Compound	Symmetry	Case	Functional	Remark	Top optical phonon [cm-1]	measured
Ba3MnSb2O6	P-3m1	-	r2SCAN+U	without LO-TO splitting	612	-
L12 AgCu3	-	-	EAM (force field)	without LO-TO splitting	226	-
lutetium bismuth chloride (LuBiCl6)	#5	-	r2SCAN+rVV10	without LO-TO splitting	264	-
RbICl2	P63/mmc	on the lattice of KICl2	r²SCAN	without LO-TO splitting	295	-
B1 FRb	-	-	r²SCAN	without LO-TO splitting	158	highest zone-centre phonon = 156 cm⁻¹ (far-infrared reflection)
intermetallic Nb2TiMo	#35	-	MACE-MPA-0 (machine-learned potential)	without LO-TO splitting	198	-
titanium zinc indium oxide (Ti4ZnInO2)	#187	-1.2% isotropic strain within the (10-10) plane	PET-OMAD-S (machine-learned potential)	without LO-TO splitting	539	-
intermetallic VPd	#51	+1.5% axial strain along [100] at fixed cross-section	GGA-PBEsol	without LO-TO splitting	240	-
AlGa3N3Sb	#8	+1.2% isotropic strain within the (001) plane	GGA-PBEsol	without LO-TO splitting	601	-
Mg2CoSn	P63/mmc	+2% uniaxial strain along [11-20]	HSE	without LO-TO splitting	294	-
intermetallic SrTiIrAl	#216	-	DFT-LDA	without LO-TO splitting	281	-
CsRbO2Cl	Cm	-	GGA-PBEsol	without LO-TO splitting	1184	-
intermetallic WPt7	#225	-	EAM (force field)	without LO-TO splitting	169	-
AsSbSc2	#166	-	GGA-PBEsol	without LO-TO splitting	255	-
intermetallic ZrNi6Al	#123	pressure: 4 GPa	GGA-PBEsol	without LO-TO splitting	349	-
Cu4S6SiSn	#8	-3.6% (001) biaxial strain, out-of-plane dimension fixed	HSE	without LO-TO splitting	584	-
intermetallic Sc2ZnGa	#123	-	GGA-PBEsol	without LO-TO splitting	281	-
t-HfO2	-	-	r²SCAN	without LO-TO splitting	676	HfO2 (P21/c): highest zone-centre phonon = 773 cm⁻¹ (Raman scattering)
intermetallic Rh2CuZn3	#65	-	GGA-PBEsol	without LO-TO splitting	258	-
cadmium mercury sulfide (CdHgS2)	#160	-	GGA-PBEsol	without LO-TO splitting	291	-
Al6AsNP4	#156	-	GFN1-xTB (tight binding)	without LO-TO splitting	498	-
Sr4GeS5	I4	-	r2SCAN+rVV10	has imaginary modes; without LO-TO splitting	273	-
intermetallic Fe2Al3Ga	#5	-	GGA-PBEsol	without LO-TO splitting	485	-
intermetallic ZrNbV4	#216	+1% uniaxial deformation along [111]	r²SCAN	without LO-TO splitting	286	-
intermetallic Ti4WRu3	#139	-	GGA-PBEsol	without LO-TO splitting	347	-
O7Si2SrTi	#63	-	r²SCAN	without LO-TO splitting	1250	-
Br2Ni5O12Se4	#2	-	r2SCAN+U	without LO-TO splitting	837	-
FO4Rb3S	#215	-	GGA-PBEsol	without LO-TO splitting	1048	-
intermetallic YRu3AlBi	#187	-	PET-OMat-S (machine-learned potential)	without LO-TO splitting	389	-
sodium niobium selenide (NaNbSe2)	#194	-	PET-OMAD-S (machine-learned potential)	without LO-TO splitting	304	-
PdAgZn2	Fm-3m	-	N12	without LO-TO splitting	172	-
manganese vanadium oxide (MnV5O12)	#5	-	r2SCAN+U	without LO-TO splitting	796	-